Calculated properties

According to r²SCAN+rVV10 shifted to the HSE06 gap, C20H28CuN10O8 (space group #2) has a refractive index at long wavelengths of 1.64, an electronic permittivity of 2.70, a refractive index at 589 nm of 1.66, a birefringence at long wavelengths of 0.125, a birefringence at 589 nm of 0.132 and a Abbe number of 48.
According to r²SCAN, 6H-Ba3ZnSb2O9 has a volume of 14.4 Å³ per atom. As measured, it has a volume of 14.29 Å³/atom (diffraction).
According to r²SCAN+rVV10 shifted to the HSE06 gap, Ca2 Cd1 Sb2 (space group #62) has a calculated onset above band gap of 0.55 eV, an onset of direct absorption at 10 per μm of 2.17 eV, a direct absorption at 589 nm of 7.3 per μm and an efficiency of an ideal solar cell 0.5 μm thick by direct absorption of 16.3 %.
According to r²SCAN+rVV10, In6SnBi2 (space group C2/m) has an electrons per atom (filled shells, Sn 5p) of 2.4, a band centre from the Fermi level (filled shells, Sn 5p) of -2.77 eV, an electrons per atom (filled shells, Bi 6s) of 1.7, a band centre from the Fermi level (filled shells, Bi 6s) of -10.73 eV, an electrons per atom (filled shells, Bi 6p) of 3.1 and a band centre from the Fermi level (filled shells, Bi 6p) of -2.78 eV.
According to r²SCAN, H3 K5 O14 S5 (space group #12) has an electron mass (along b) of 5.1 m_e and an electron mass (at 8° from [10−1]) of 39 m_e.
At the r²SCAN level, Mg14CdZnO16 (space group P4/mmm) shows a hole mass (in the ab plane) of 6.5 m_e and a hole mass (along c) of 0.57 m_e.
According to r²SCAN with HSE06 band edges, P on F's site in BaZnPF (space group P4/nmm) (remark: further charges may be stable) has a unpaired electrons (charge 0) of 2 and a unpaired electrons (charge -1) of 1.
According to r²SCAN, Bi1 S6 Tl3 Y2 (space group #12) has a r2SCAN gap without the coupling of 1.29 eV.
At the r²SCAN+rVV10 level, cubic CdS(110)/cubic Mg3NF3(100), coincidence cell 2 shows a work of separation of 0.573 J/m², a shortest distance across of 2.38 Å and an interface dipole of 1.23 eV.
At the HSE06 level, ordered Sr0.25Ca0.75HfO3 (space group #161) shows a calculated band gap of 6.23 eV.
At the r²SCAN+U level, Cr1 O6 Se1 Y1 (space group #163) (absolute temperature 600 K) shows a frequency below which heat is carried (50%) of 93 cm-1 and a frequency below which heat is carried (90%) of 288 cm-1.
At the MGGAC level, RbTlS (space group R3m) shows a calculated smallest direct gap of 2.210 eV.